{"compound": "PdCaBa2O6", "space_group": "Fm-3m", "method": "r²SCAN", "ΔE_hull [meV per atom]": 91, "atomization energy per atom [eV per atom]": 4.74, "density of states at the Fermi level [per eV per atom]": 0.74, "band-structure Sommerfeld coefficient γ_band [mJ/(mol K²)]": 17.5, "theoretical density [g/cm^3]": 5.87}
{"compound": "SiGe", "space_group": "Pnnm", "method": "PET-OMAD-S (machine-learned potential)", "lowest optical phonon frequency at Γ (imaginary shown as negative) [cm-1]": 68.52, "isotropically averaged linear thermal expansion coefficient (TEC) at 300 K [10⁻⁶/K]": 4.335, "Gruneisen gamma at 300 K": 0.588, "isobaric heat capacity at 300 K [J/(mol K)]": 43.36, "entropy at 298.15 K [J/(mol K)]": 52.68}
{"compound": "cubic perovskite NbSrO3", "method": "PBEsol+DMFT", "γ [mJ/(mol K²)]": 4.165}
{"compound": "niobium oxide diiodide (NbOI2)", "space_group": "C2", "method": "r²SCAN+rVV10", "phonon entropy Sph(50 K) [J/(mol K)]": 20.0, "phonon entropy Sph(100 K) [J/(mol K)]": 53.2, "phonon entropy Sph(200 K) [J/(mol K)]": 104.0, "phonon entropy Sph(298 K) [J/(mol K)]": 138.8, "phonon entropy Sph(600 K) [J/(mol K)]": 204.4, "phonon entropy Sph(1000 K) [J/(mol K)]": 254.4}
{"compound": "ReNaO2F2", "space_group": "Cmcm", "method": "r²SCAN", "ΔE_hull [meV per atom]": 0.0, "atomization energy per atom [eV per atom]": 5.01, "density of states at the Fermi level [per eV per atom]": 0.20, "band-structure Sommerfeld coefficient γ_band [mJ/(mol K²)]": 2.88, "theoretical density [g/cm^3]": 5.80, "E_form (SOC) [eV per atom]": -2.325}
{"compound": "silver indium tungstate (AgInW2O8)", "space_group": "P2/c", "method": "r²SCAN", "phonon entropy Sph(50 K) [J/(mol K)]": 26, "phonon entropy Sph(100 K) [J/(mol K)]": 79, "phonon entropy Sph(200 K) [J/(mol K)]": 180, "phonon entropy Sph(298 K) [J/(mol K)]": 262, "phonon entropy Sph(600 K) [J/(mol K)]": 439, "phonon entropy Sph(1000 K) [J/(mol K)]": 583}
{"compound": "Tm3PmNd4Se8", "space_group": "R-3m", "method": "r²SCAN+rVV10", "ΔE_hull [meV per atom]": 7, "density of states at the Fermi level [per eV per atom]": 0.44, "band-structure Sommerfeld coefficient γ_band [mJ/(mol K²)]": 16.6, "theoretical density [g/cm^3]": 7.83}
{"compound": "silicon monotelluride (SiTe)", "space_group": "Cmc21", "method": "r²SCAN+D4, harmonic", "r2SCAN ratio of the top to the bottom of the first phonon gap (1 if gapless)": 1.06, "zero-point energy (r2SCAN) [meV per atom]": 38.9, "vibrational entropy S_vib at 298 K (r2SCAN) [J/(mol K)]": 68.8}
{"compound": "nickel sulfate (NiSO4)", "space_group": "Cmcm", "method": "r²SCAN+U", "heat capacity at 50 K and constant volume [J/(mol K)]": 10.8, "heat capacity at 100 K and constant volume [J/(mol K)]": 37.2, "heat capacity at 200 K and constant volume [J/(mol K)]": 73.8, "heat capacity at 298 K and constant volume [J/(mol K)]": 96.0, "heat capacity at 600 K and constant volume [J/(mol K)]": 127.8, "heat capacity at 1000 K and constant volume [J/(mol K)]": 140.4, "measured": "heat capacity = 97.62 J/(mol K) (298.15 K, low-temperature calorimetry by Weller)"}
{"compound": "rock-salt SrO", "space_group": "Fm-3m", "method": "r²SCAN", "phonon entropy Sph(50 K) [J/(mol K)]": 3.6, "phonon entropy Sph(100 K) [J/(mol K)]": 14.8, "phonon entropy Sph(200 K) [J/(mol K)]": 37.6, "phonon entropy Sph(298 K) [J/(mol K)]": 54.4, "phonon entropy Sph(600 K) [J/(mol K)]": 87.4, "phonon entropy Sph(1000 K) [J/(mol K)]": 112.4, "measured": "standard entropy = 54 J/(mol K) (cubic)"}
{"compound": "PrSr2SbO6", "space_group": "P21/c", "method": "r²SCAN", "heat capacity at 50 K and constant volume [J/(mol K)]": 43, "heat capacity at 100 K and constant volume [J/(mol K)]": 102, "heat capacity at 200 K and constant volume [J/(mol K)]": 171, "heat capacity at 298 K and constant volume [J/(mol K)]": 204, "heat capacity at 600 K and constant volume [J/(mol K)]": 236, "heat capacity at 1000 K and constant volume [J/(mol K)]": 244}
{"compound": "MnMgP2O7", "space_group": "C2", "method": "r²SCAN+U", "heat capacity at 50 K and constant volume [J/(mol K)]": 24, "heat capacity at 100 K and constant volume [J/(mol K)]": 69, "heat capacity at 200 K and constant volume [J/(mol K)]": 138, "heat capacity at 298 K and constant volume [J/(mol K)]": 178, "heat capacity at 600 K and constant volume [J/(mol K)]": 236, "heat capacity at 1000 K and constant volume [J/(mol K)]": 258}
{"compound": "Ti3ZrHf4O4", "space_group": "Cm", "method": "PBEsol+DMFT", "γ [mJ/(mol K²)]": 9.00}
{"compound": "In3Gd5O", "space_group": "I4/mcm", "method": "r²SCAN", "ΔE_hull [meV per atom]": 0.0, "atomization energy per atom [eV per atom]": 4.48, "density of states at the Fermi level [per eV per atom]": 0.59, "band-structure Sommerfeld coefficient γ_band [mJ/(mol K²)]": 12.60, "theoretical density [g/cm^3]": 7.85}
{"compound": "Ti4C3", "space_group": "R-3m", "method": "r²SCAN", "ΔE_hull [meV per atom]": 57, "atomization energy per atom [eV per atom]": 6.83, "density of states at the Fermi level [per eV per atom]": 0.38, "band-structure Sommerfeld coefficient γ_band [mJ/(mol K²)]": 6.23, "theoretical density [g/cm^3]": 4.68}
{"compound": "AlB2-type YB2", "space_group": "P6/mmm", "method": "r²SCAN", "equilibrium volume at 300 K [A^3/atom]": 12.28, "theoretical density at a temperature of 300 K [g/cm^3]": 4.98, "static-lattice bulk modulus [GPa]": 167, "0 K bulk modulus [GPa]": 163, "300 K bulk modulus [GPa]": 161, "Cp at 300 K [J/(mol K)]": 55.5, "measured": "volume = 11.98 Å³/atom (diffraction), density = 5.05 g/cm³ (AlB2 type, calculated from the unit cell)"}
{"compound": "RuAg2LiF8", "space_group": "P2/m", "method": "r²SCAN", "ΔE_hull [meV per atom]": 60, "atomization energy per atom [eV per atom]": 3.61, "density of states at the Fermi level [per eV per atom]": 0.12, "band-structure Sommerfeld coefficient γ_band [mJ/(mol K²)]": 3.4, "theoretical density [g/cm^3]": 4.55}
{"compound": "FeSi-type ruthenium monosilicide (RuSi)", "method": "r²SCAN", "phonon entropy Sph(100 K) [J/(mol K)]": 9.4, "phonon entropy Sph(200 K) [J/(mol K)]": 28.8, "phonon entropy Sph(298 K) [J/(mol K)]": 44.6, "phonon entropy Sph(600 K) [J/(mol K)]": 76.8, "phonon entropy Sph(1000 K) [J/(mol K)]": 101.6}
{"compound": "melt-quenched amorphous HfO2-BaO-Al2O3 (molar ratio 56.5:34.8:8.7)", "method": "r²SCAN+rVV10", "remark": "a learned potential made the glass", "vibrational entropy at 300 K [k_B per atom]": 2.77, "ZPE [meV per atom]": 63.4}
{"compound": "Co3Pd2Ni3", "space_group": "P3m1", "method": "PBEsol+DMFT", "γ [mJ/(mol K²)]": 184.56}
{"compound": "Sc2Ti4Si3N3", "space_group": "C2/c", "method": "r²SCAN", "ΔE_hull [meV per atom]": 111, "atomization energy per atom [eV per atom]": 5.94, "density of states at the Fermi level [per eV per atom]": 0.45, "band-structure Sommerfeld coefficient γ_band [mJ/(mol K²)]": 12.7, "theoretical density [g/cm^3]": 4.32}
{"compound": "ScB4", "space_group": "P4/mbm", "method": "r²SCAN", "heat capacity at 50 K and constant volume [J/(mol K)]": 7.0, "heat capacity at 100 K and constant volume [J/(mol K)]": 23.0, "heat capacity at 200 K and constant volume [J/(mol K)]": 50.0, "heat capacity at 298 K and constant volume [J/(mol K)]": 71.0, "heat capacity at 600 K and constant volume [J/(mol K)]": 103.0, "heat capacity at 1000 K and constant volume [J/(mol K)]": 116.0}
{"compound": "AuNb2C", "space_group": "P63/mmc", "method": "PBEsol+DMFT", "γ [mJ/(mol K²)]": 5.200}
{"compound": "half-Heusler RuZrSb", "method": "r²SCAN", "phonon entropy Sph(50 K) [J/(mol K)]": 11.4, "phonon entropy Sph(100 K) [J/(mol K)]": 39.3, "phonon entropy Sph(200 K) [J/(mol K)]": 82.5, "phonon entropy Sph(298 K) [J/(mol K)]": 110.4, "phonon entropy Sph(600 K) [J/(mol K)]": 161.7, "phonon entropy Sph(1000 K) [J/(mol K)]": 199.8}
{"compound": "PtRuW2", "space_group": "P4/mmm", "method": "PBEsol", "lowest optical phonon frequency at Γ (imaginary shown as negative) [cm-1]": 120.5, "isotropically averaged linear thermal expansion coefficient (TEC) at 300 K [10⁻⁶/K]": 6.306, "α⊥c(300 K) [10⁻⁶/K]": 5.981, "linear thermal expansivity along c at 300 K [10⁻⁶/K]": 6.958, "Gruneisen gamma at 300 K": 2.336, "isobaric heat capacity at 300 K [J/(mol K)]": 98.00}
{"compound": "Au3In2 with 4 of 12 Au atoms replaced by Pd and 1 of 8 In atoms by Sn", "method": "r²SCAN", "relative volume of formation [%]": -1.37, "formation enthalpy [eV/atom]": -0.332, "energy relative to competing phases [eV/atom]": 0.0098}
{"compound": "Be2CaGe2", "space_group": "P4/nmm", "method": "r²SCAN", "ΔE_hull [meV per atom]": 28, "atomization energy per atom [eV per atom]": 3.80, "density of states at the Fermi level [per eV per atom]": 0.14, "band-structure Sommerfeld coefficient γ_band [mJ/(mol K²)]": 1.60, "theoretical density [g/cm^3]": 4.27, "measured": "density = 4.21 g/cm³ (Be2CaGe2 type, X-ray diffraction)"}
{"compound": "SrRhGe3", "space_group": "I4mm", "system": "at 5 GPa", "method": "PBEsol+DMFT", "γ [mJ/(mol K²)]": 3.865}
{"compound": "NiLa2P2", "space_group": "P63/mmc", "method": "r²SCAN", "ΔE_hull [meV per atom]": 30, "atomization energy per atom [eV per atom]": 5.32, "density of states at the Fermi level [per eV per atom]": 0.27, "band-structure Sommerfeld coefficient γ_band [mJ/(mol K²)]": 3.20, "theoretical density [g/cm^3]": 5.89}
{"compound": "Ru5WY2B2", "space_group": "P4/mbm", "method": "r²SCAN", "ΔE_hull [meV per atom]": 0.0, "atomization energy per atom [eV per atom]": 6.46, "density of states at the Fermi level [per eV per atom]": 0.52, "band-structure Sommerfeld coefficient γ_band [mJ/(mol K²)]": 12.3, "theoretical density [g/cm^3]": 10.39, "E_form (SOC) [eV per atom]": -0.454}
{"compound": "Fe2RbF6", "space_group": "Pnma", "method": "r²SCAN+U", "heat capacity at 50 K and constant volume [J/(mol K)]": 53.1, "heat capacity at 100 K and constant volume [J/(mol K)]": 108.0, "heat capacity at 200 K and constant volume [J/(mol K)]": 169.2, "heat capacity at 298 K and constant volume [J/(mol K)]": 194.4, "heat capacity at 600 K and constant volume [J/(mol K)]": 216.0, "heat capacity at 1000 K and constant volume [J/(mol K)]": 221.4}
{"compound": "TiSb2", "space_group": "I4/mcm", "system": "element: Sb", "method": "r²SCAN+rVV10, harmonic, at constant volume", "molar heat capacity at constant volume at 298 K (harmonic, r²SCAN) [J/(mol K)]": 70.8}